Computed values

* niobium sulfide NbS (space group No. 187), (10-10) biaxial strain, ε = -1%: BEEF-vdW average volume per atom 15.5 A^3/atom [lab value: unstrained NbS (P-6m2): volume = 15.55 Å³/atom (diffraction)]
* Ru-Ir-Zn compound RuIr2Zn (space group No. 123): DFT (r2SCAN) average volume per atom 13.8 A^3/atom
* RbAg2PSe4 (space group No. 23): r²SCAN+rVV10 average volume per atom 26.3 A^3/atom
* Cu2CdGeTe2S2 (space group C2): DFT (r2SCAN) average volume per atom 23.9 A^3/atom
* VNO (space group No. 109): DFT (PBEsol) average volume per atom 10.7 A^3/atom
* AlN (space group F-43m): revPBE average volume per atom 10.8 A^3/atom [lab value: AlN (P63mc): volume = 10.43 Å³/atom (diffraction)]
* yttrium protactinium carbide Y3Pa4C10 (space group No. 139): DFT (r2SCAN) average volume per atom 15.4 A^3/atom
* yttrium nickel tin silicide Y3Ni4Sn2Si2 (space group No. 71): DFT (r2SCAN) average volume per atom 17.9 A^3/atom